r²SCAN run on RuNb4S8 (P63/mmc) finished: formation energy per atom = -1.22 eV atom⁻¹
r²SCAN+rVV10 run on As₂Ba₃Na₃Sb (#189) finished: Ba quadrupolar coupling constant CQ (absolute value) = 64.8 MHz, highest Ba NQR frequency = 32.5 MHz, principal EFG component Vzz at the Sb site = -5.69 ×10²¹ V/m², asymmetry parameter η of the Sb EFG tensor = 0.00, Sb quadrupolar coupling constant CQ (absolute value) = 74.7 MHz, highest Sb NQR frequency = 22.4 MHz
LDA run on AuCo₂Sn (#123) (remark: without LO-TO splitting) finished: highest-frequency Γ mode without LO–TO splitting = 246 cm^-1
r²SCAN run on Ga₂S₃Y₆ (#12) finished: unscreened Drude plasma energy = 2.17 eV, smallest principal Drude plasma energy ħω_p = 2.04 eV, position of the lowest plasmon resonance = 13.46 eV, negative of the ratio of the real to the imaginary part of the permittivity at 633 nm = 0.01, solar absorptivity of the opaque material = 53 %, visible light transmission (VLT) through a 10 nm film = 42 %
r²SCAN run on ReTc (#187) finished: maximum ρλ over the transport axes = 6.13 ×10⁻¹⁶ Ω m²
a learned potential run on a-Ge–Si–Sb–Se (30 at.% Ge, 10 at.% Si, 9 at.% Sb and 51 at.% Se) finished: ρ_mass = 4.372 g/cc, number density n = 34.718 atoms/nm³, average coordination number Z = 2.937
r²SCAN with HSE06 band edges run on BiBrCdS₂ (#12), F dopant on a S site (F_{S}), site 4i at 0.36 0 0.95 finished: full width at half maximum of the emission band at 300 K for hole capture at charge 0 = 0.55 eV
HSE06 run on β-CCuNS (#160), +1.6% uniaxial strain along [11-20], other dimensions held finished: theoretical band-gap energy = 3.52 eV [measured: CCuNS (β, R3m): optical gap 3.6 eV (p-type, absorption edge at 345 nm, diffuse reflectance)]
r²SCAN+U run on Cu8Fe4Sc4Sn2O21 (P1) (remark: the magnetic order is undecided) finished: maximum on-site magnetic moment = 4.03 μB, magnetization = 0.00 T, ferromagnetic stabilization energy relative to the lowest competing magnetic order = -139 meV per magnetic atom
r²SCAN+rVV10 and r²SCAN run on sulvanite-type Cu₃TaTe₄ finished: max. thickness-shear k² = 0.4 %, maximum e31,f = 0.10 C/m2, energy-harvesting figure of merit FOM_max = 0.1 GPa
HSE06 run on Ga₂AsP(100) [zincblende (110)] with a GaAs(110) overlayer, lattice match 3 (remark: this method missed its lab check) finished: band offset VBM(film) − VBM(substrate) = 0.16 eV, band offset CBM(film) − CBM(substrate) = -0.27 eV
r²SCAN run on BiCY₃ (#63) finished: band center ε_6p − EF of occupied Bi states = -2.84 eV
r²SCAN run on Rh2PdInB (P4/mmm) finished: mean net atomic charge of Rh from Bader analysis = -0.32 e, mean net atomic charge of Pd from Bader analysis = -0.26 e, mean net atomic charge of In from Bader analysis = 0.84 e, mean net atomic charge of B from Bader analysis = 0.06 e
r²SCAN run on (110)-oriented Gd₂Ge₂O₇ surface (#12), top layer 2 O, then Gd, from the bulk band edges finished: surface electron affinity = 2.44 eV
PET-OMat-S (machine-learned potential) run on AgAlS₄Zn₂ (#121) finished: volume = 20.9 Å³ per atom
r²SCAN+rVV10 run on amorphous Sn/Zn-doped In₂O₃ (11 cation % Sn and 8 cation % Zn) (remark: a learned potential made the glass) finished: specific heat capacity in the harmonic approximation at 500 K = 0.422 J/(g K), specific heat capacity in the harmonic approximation at 600 K = 0.434 J/(g K)
r²SCAN run on CuF₆Fr₂Na (#225) finished: volume = 17.1 Å³ per atom
r²SCAN run on Ca₅Cu₂In (#140) finished: ε″ (interband, 3 eV) = 3.4, ε″ (interband, 5 eV) = 3.9
HSE06+SOC run on AuRhS2 (R-3m), electrons finished: absolute Seebeck coefficient S(T = 600 K) at doping level N = 1e+18 cm⁻³ = -623 μV K⁻¹, absolute Seebeck coefficient S(T = 600 K) at doping level N = 1e+19 cm⁻³ = -426 μV K⁻¹, absolute Seebeck coefficient S(T = 600 K) at doping level N = 1e+20 cm⁻³ = -234 μV K⁻¹, absolute Seebeck coefficient S(T = 600 K) at doping level N = 1e+21 cm⁻³ = -87 μV K⁻¹
r²SCAN+rVV10 run on (001)-oriented BiCd₂P₃Si₂ surface (#5) finished: specific surface energy = 0.65 J/m²
r²SCAN run on CoFeP₂ (#14) finished: modulus of rigidity (G) = 142 GPa, Young modulus = 348 GPa
r²SCAN+U shifted to the HSE06 gap run on AgBaCoF₆ (#1) finished: absorption threshold for vertical transitions at α = 1 μm⁻¹ = 3.38 eV, theoretical absorption onset relative to the band gap = 0.03 eV, absorption threshold for vertical transitions at α = 10 μm⁻¹ = 5.29 eV, absorption coefficient at 589 nm from direct transitions = 0.00 per μm, photovoltaic efficiency limit of a 0.5 μm film from direct optical transitions = 1.8 %
r²SCAN run on AcPaO4 (I41/amd) finished: formation energy per atom = -3.89 eV atom⁻¹
r²SCAN shifted to the HSE06 gap run on Cd₂(BO₃)(OH)·H₂O (#1) finished: zero-frequency electronic refractive index = 1.70, high-frequency dielectric constant = 2.90, n at 589 nm = 1.73, double refraction at long wavelengths = 0.059, birefringence Δn at 589 nm = 0.066, Abbe number = 42
r²SCAN run on CaAl9ZrO15(BO3) (P63/m) finished: spontaneous polarisation = 0.0 μC/cm²
r²SCAN+D3(BJ) run on C6H6BrN (P21/m), at 3 GPa finished: frequency of the lowest Γ-point optical mode (negative values denote imaginary frequencies) = 36.25 cm^-1
r²SCAN run on (110)-oriented B₆Co₂₁Mn₂ surface (#225), top layer Co, then 4 Co finished: WF = 4.81 eV
QSGW run on trigonal Se (P3121), +1.12% shear strain between [0001] and [1-100] finished: theoretical direct band gap = 2.093 eV [measured: unstrained Se (P3221): smallest direct gap 1.95 eV (at an unstated temperature)]
r²SCAN run on ScMgPt2Ga2 (P-3m1) finished: modulus of rigidity (G) = 44.4 GPa, Young modulus = 119 GPa, Poisson's ratio (μ) = 0.34, mass per unit volume = 9.94 g/cc, bulk modulus −V(∂P/∂V) = 112 GPa, universal anisotropy = 0.62
r²SCAN run on ZnGa2SiAs4 (I-42m) finished: volume = 22.1 Å³ per atom
r²SCAN run on Ga₂La₅Sb (#140) finished: density of states at the Fermi level with spin-orbit coupling = 0.77 per eV per atom
PET-OMat-S (machine-learned potential) run on cubic NNi₄, -1.6% biaxial strain in the (001) plane finished: frequency of the lowest Γ-point optical mode (negative values denote imaginary frequencies) = 98.14 cm^-1